Computed values

We ran GGA-PBEsol on Ti2Sb [P6_3/mmc] and found that its E_form is -0.43 eV per atom.

When Ti8Pt [I4/mmm] is calculated with GGA-PBEsol, the E_form is -0.20 eV per atom.

We ran r²SCAN+rVV10 on Ga2Te3 [Cmcm] and found that its E_form is -0.25 eV per atom. In the lab, Ga2Te3 (α, F-43m) shows a formation enthalpy of -239 kJ/mol.

When Ni2Si [P-62m] is calculated with r²SCAN, the E_form is -0.53 eV per atom. Experimentally, Ni2Si (orthorhombic, Pnma) has a formation enthalpy of -34.1 kcal/mol (298 K).

When MgAlO(BO3) [Pmc2_1] is calculated with r²SCAN, the E_form is -2.99 eV per atom.

We ran r²SCAN on HfNb5Mo4 [P4/mmm] and found that its E_form is -0.08 eV per atom.

We ran r²SCAN on RbMnTc2O8 [P-3] and found that its E_form is -1.74 eV per atom.

When HfMn2 [P63/mmc] is calculated with r²SCAN, the E_form is -0.19 eV per atom. As measured, it has a formation enthalpy of -61 kJ/mol (by direct synthesis calorimetry).